Crystal, Space group, System, Theory, Remark, Result, experiment
C17H9Cl2NO3Zn, P-1, -, r2SCAN + spin-orbit coupling, -, spin-splitting energy ΔE (VB) 0.00 meV; valence-band spin-splitting strength αv 0.00 eV Å; conduction-band spin splitting 0.00 meV; coefficient α of the linear-in-k spin splitting in the conduction band 0.00 eV Å, -
HfZr4Ru5, P4/mmm, -, DFT-r2SCAN, -, shear modulus μ 92.3 GPa; elastic modulus 239 GPa; Poisson's ratio (μ) 0.30; calculated density 10.1 g/cm^3; bulk modulus of elasticity 196 GPa; elastic anisotropy (universal index) 0.43, -
Sc2Fe3Ga4, Fmmm, -, r2SCAN + spin-orbit coupling, -, spin magnetization 0.43 T, -
Zn2NCl, Pna21, (100) facet, DFT-r2SCAN, -, surface ionisation energy 5.85 eV, -
Ca2LaInTe4, P2/m, -, r2SCAN+rVV10, -, atomic volume 33.9 Å3/atom, -
C18H18N4O10S2, P-1, -, r2SCAN+rVV10, -, EFG tensor eigenvalue Vzz for S 0.47 ×10²¹ V/m²; S-site field-gradient asymmetry parameter 0.67; size of the S NMR quadrupolar coupling CQ 0.789 MHz; max. NQR freq. (S) 0.423 MHz, -
Cr2MnIrN, Pmm2, -, DFT-r2SCAN, "metallic, and in good metals electrons carry most of the heat", bulk/shear modulus ratio 1.68; longitudinal sound velocity vL 5.52 km s⁻¹; transverse elastic wave velocity vt 3.18 km s⁻¹; Debye sound velocity vD 3.53 km s⁻¹; θD 459 K; glass limit of κ_lat 1.3 W/mK, -
Cu6NbVTe8, P-42m, -, r2SCAN+rVV10 shifted to the HSE06 gap, -, ordinary index no at 589 nm (E ⊥ c) 4.31; real part of the refractive index for E ∥ c at 589 nm 4.58, -
KNa2SbCl6, R3, -, r2SCAN+rVV10, -, band gap pressure coefficient -41.6 meV/GPa; calculated dE_g/d ln V 0.87 eV; calculated direct-gap volume deformation potential aV 0.50 eV; bulk modulus of elasticity 21.0 GPa, -
KLi6TaO6, R-3m, at 300 K, DFT-r2SCAN, -, cubic-to-harmonic force ratio in percent at classical thermal displacements 20; 100 × τ_4ph⁻¹/τ_total⁻¹ for heat-carrying modes 9; wave-like tunneling share of κL in percent 7, -
La2IrPd3Ga4, P-4m2, -, DFT-r2SCAN, -, absorption cross section per unit volume of a small sphere in water from 400 to 700 nm 24 μm²/μm³; absorption cross section per unit volume of a small sphere in water from 700 to 1350 nm 5.2 μm²/μm³, -
orthorhombic Al2Mo3O12, -, "F_O defect, Wyckoff 8d, x = 0.24, y = 0.18, z = 0.49, optimal growth conditions for forming this defect", r2SCAN with HSE06 band edges, further charges may be stable, formation energy E_f of the defect with charge +1 for a Fermi level at the top of the valence band -1.85 eV; formation energy E_f of the defect with charge 0 for a Fermi level at the top of the valence band 1.82 eV, -
In2Ga2AsP3, R3m, -, DFT-HSE06, -, calculated energy gap 0.70 eV, -
NpNi2Si2, I4/mmm, -, DFT-r2SCAN, -, mean Bader atomic volume of neptunium 19.4 Å3; mean Bader atomic volume of nickel 13.2 Å3; mean Bader atomic volume of silicon 14.8 Å3, -
ordered ZnTe0.5Se0.5, I-42d, -, "derived from AMSET without the carriers' screening of phonons (r2SCAN's bands fitted to HSE06's, with spin-orbit coupling), and from the phonons' Boltzmann equation (r2SCAN)", -, "ZT_max (p-type, T = 900 K, κph scaled from 300 K) 0.349", -
Rh, R-3m, at a pressure of 3 GPa, MACE-MPA-0 (machine-learned potential), -, atomic volume 14.0 Å3/atom, Rh (Fm-3m) at ambient pressure: volume 13.75 Å³/atom (diffraction)
Ba2AgO2Cl, R-3m, -, r2SCAN+rVV10, -, first-neighbor distance r(Ag–O) 2.02 Å; first-neighbor distance r(Ba–O) 2.54 Å; first-neighbor distance r(Ba–Cl) 3.30 Å, -
Y2AlSi3, Fmmm, -, DFT-r2SCAN, -, mean Bader atomic volume of yttrium 16.0 Å3; mean Bader atomic volume of aluminum 11.9 Å3; mean Bader atomic volume of silicon 24.6 Å3, -
LiSrSb, Pnma, -, DFT-r2SCAN, -, shear modulus μ 28 GPa; elastic modulus 66 GPa, -
NdRuCl, P-3m1, -, vdW-DF-cx, -, atomic volume 25.7 Å3/atom, -
Sr5Si7, P-62m, (0001) facet, r2SCAN+rVV10, -, surface energy 0.79 J m⁻², -
Hg(ClO3)(OH), Pbcm, -, r2SCAN+rVV10, -, EFG tensor eigenvalue Vzz for H 3.13 ×10²¹ V/m²; H-site field-gradient asymmetry parameter 0.11; size of the H NMR quadrupolar coupling CQ 0.216 MHz; max. NQR freq. (H) 0.168 MHz; EFG tensor eigenvalue Vzz for Cl -28.8 ×10²¹ V/m²; Cl-site field-gradient asymmetry parameter 0.02, -
TiRuIrIn, F-43m, hole carriers, r2SCAN + spin-orbit coupling, "The undoped crystal's own electrons and holes change the coefficient by 10 μV/K or more up to 10²⁰ per cm³ at 300 K, up to 10²⁰ at 600 K and up to 10²⁰ at 900 K, and the second set's often at heavier doping and lower temperature too. Those values, of which some even have their sign reversed, hang on the overlap, and on giving electrons and holes the same relaxation time. HSE06 gives these bands a gap of 0.26 eV", Seebeck coefficient S at T = 600 K and doping concentration 1e+18 cm⁻³ -9 uV/K; Seebeck coefficient S at T = 600 K and doping concentration 1e+19 cm⁻³ -6 uV/K; Seebeck coefficient S at T = 600 K and doping concentration 1e+20 cm⁻³ 19 uV/K; Seebeck coefficient S at T = 600 K and doping concentration 1e+21 cm⁻³ 37 uV/K, -
Ta2TeSe8, I422, -, r2SCAN+rVV10, -, mean Bader atomic volume of tantalum 12.9 Å3; mean Bader atomic volume of tellurium 36.9 Å3; mean Bader atomic volume of selenium 27.8 Å3, -